Reported measurements

compound, source, volume of the conventional unit cell
"NiSnF6 (R-3, hexagonal axes, Z = 3, diffraction)", measured, "316.4 Å³, or 13.18 Å³ per atom"
"Mg2TiO4 (spinel, Fd-3m, 56 atoms per cell, polycrystal, slowly cooled)", measured, "601.4 Å³, or 10.74 Å³ per atom"
"YTe (Fm-3m, 8 atoms per cell, powder X-ray diffraction)", measured, "227.3 Å³, or 28.41 Å³ per atom"
"CdCr2S4 (cubic spinel, Fd-3m, 56 atoms per cell, 300 K, X-ray diffraction)", measured, "1076 Å³, or 19.21 Å³ per atom"
"KCu4S3 (KCu4S3 type, P4/mmm, Z = 1)", measured, "140.8 Å³, or 17.60 Å³ per atom"
"BMo (I41/amd, Z = 8, diffraction)", measured, "163.6 Å³, or 10.23 Å³ per atom"
"C16H20Cl2FeMnN6O2 (P-1, Z = 1, 298 K, diffraction)", measured, "493.6 Å³, or 10.28 Å³ per atom"
"C10H2F4O2S (P-1, 38 atoms per cell, 120 K, diffraction)", measured, "451.3 Å³, or 11.88 Å³ per atom"
"ThTlCuSe3 (Cmcm, Z = 4, 100 K, diffraction)", measured, "643 Å³, or 26.79 Å³ per atom"
"PrBi2BrO4 (P4/mmm, Z = 1, diffraction)", measured, "143.1 Å³, or 17.89 Å³ per atom"
"Al3V (I4/mmm, 8 atoms per cell, diffraction)", measured, "118.9 Å³, or 14.86 Å³ per atom"
"InCuS2 (I-42d, 16 atoms per cell, diffraction)", measured, "339.6 Å³, or 21.22 Å³ per atom"
"RbF (rock-salt, Fm-3m, Z = 4)", measured, "180.5 Å³, or 22.56 Å³ per atom"
"Ba3Si6(NO6)2 (P-3, Z = 1, X-ray diffraction)", measured, "316.9 Å³, or 13.78 Å³ per atom"
"Bi4S2Te (R-3m, hexagonal axes, 21 atoms per cell, least-squares re-refinement of published X-ray powder data)", measured, "619.6 Å³, or 29.50 Å³ per atom"
"Sn (tetragonal, I41/amd, 4 atoms per cell, 293 K)", measured, "107.7 Å³, or 26.93 Å³ per atom"
"CaCO3 (calcite, R-3c, hexagonal axes, Z = 6)", measured, "367.5 Å³, or 12.25 Å³ per atom"
"KAlAs2O7 (P-1, Z = 2, 293 K, diffraction)", measured, "293.4 Å³, or 13.33 Å³ per atom"
"Dy (P63/mmc, 2 atoms per cell, 293 K)", measured, "63.06 Å³, or 31.53 Å³ per atom"
"YbNi2B2C (I4/mmm, Z = 2, diffraction)", measured, "129 Å³, or 10.75 Å³ per atom"
"VF2 (rutile, P42/mnm, 6 atoms per cell, X-ray diffraction)", measured, "74.65 Å³, or 12.44 Å³ per atom"
"La2O3 (cubic, Mn2O3 type, Ia-3, 80 atoms per cell)", measured, "1489 Å³, or 18.62 Å³ per atom"
"N2H16CdC6O11 (C2/c, 144 atoms per cell, 293 K, diffraction)", measured, "1331 Å³, or 9.24 Å³ per atom"
"Li2Te (fluorite, Fm-3m, 12 atoms per cell, X-ray diffraction)", measured, "274.6 Å³, or 22.89 Å³ per atom"
"V3S (β (low temperature), tP32, P42/nbc, Z = 8)", measured, "410.4 Å³, or 12.82 Å³ per atom"
"Sr3Ti2O7 (Sr3Ti2O7 type, I4/mmm, Z = 2)", measured, "310 Å³, or 12.92 Å³ per atom"
"Cs2MgP4H8O16 (P-1, 31 atoms per cell, 173 K, diffraction)", measured, "392.9 Å³, or 12.67 Å³ per atom"
"CaC5O5 (P212121, 44 atoms per cell, 293 K, diffraction)", measured, "733 Å³, or 16.66 Å³ per atom"
"Cs3Ho2Br9 (Cs3Tl2Cl9 type, R-3c, hexagonal axes, 84 atoms per cell, Guinier powder diffraction)", measured, "3102 Å³, or 36.93 Å³ per atom"
"TiCo2 (C36, P63/mmc, Z = 8, Co-rich)", measured, "298.8 Å³, or 12.45 Å³ per atom"
"H4PtC2Cl2 (P-1, 54 atoms per cell, 293 K, diffraction)", measured, "762 Å³, or 14.11 Å³ per atom"
"U2N3 (Mn2O3 type, Ia-3, Z = 16)", measured, "1225 Å³, or 15.31 Å³ per atom"